Computed values

formula, symmetry, system, experiment, method, remark, result
Cr2B, I4/mcm, +2% axial strain in the [001] direction, unstrained Cr2B (I4/mcm): volume 9.67 Å³/atom (diffraction), PBEsol, -, cell volume per atom 9.2 Å3/atom
tetragonal ZnSiAs2(100) grown on orthorhombic SrBi2Ta2O9(100), -, -, -, r2SCAN+rVV10, -, minimum distance across the interface d_min 1.62 Å; interface dipole (ID) -1.07 eV
calcium-ferrite-type CaGa2O4, -, temperature: 300 K, -, r2SCAN, -, median mean free path of heat carriers 25 nm; median speed of heat-carrying phonons 3.8 km/s; thermal-conductivity-weighted median phonon lifetime 5.8 ps
ZnSnSbAs, Cc, "interstitial H, in the growth that favours it most", -, r2SCAN+rVV10 with HSE06 band edges, further charges may be stable, defect formation enthalpy with the Fermi energy at midgap 1.66 eV